Co₂F₅ (C2/c, monoclinic) / a test of r²SCAN+U's magnetic order (no splitting calculated) / mean altermagnetic splitting in HSE06: 0.000 eV
AuCsIBr₂ (I4/mmm, tetragonal) / r²SCAN+rVV10 / density: 5.69 g/cm³ / energy above competing phases: 17 meV/atom / cohesive energy: 2.74 eV/atom
TiNaF₅ (P2₁/c, monoclinic) / r²SCAN+rVV10 / magnetic moment: 0.00 μB per atom
NiCrSb₂ (P-3m1, trigonal) / r²SCAN / magnetic moment: 0.00 μB per atom
Ge₂Te₃I₄ (P-3m1, trigonal) / r²SCAN+D4 / formation energy: -0.17 eV per atom
Ruddlesden-Popper Sr2SnO4 (I4/mmm) / HSE06 / theoretical least direct gap: 4.89 eV / theoretical band gap with spin-orbit coupling: 4.51 eV; vs expt.: Sr2SnO4 (Cmce): optical gap 4.6 eV (roughly, at an unstated temperature, by optical absorption)
AgLiO₂ (C2/m, monoclinic) / GGA-PBEsol / magnetic moment: 0.00 μB per atom
GaCaSiH (P3m1, trigonal) / GGA-PBEsol (remark: doubtful) / mean distance to the nearest neighbour: 2.066 Å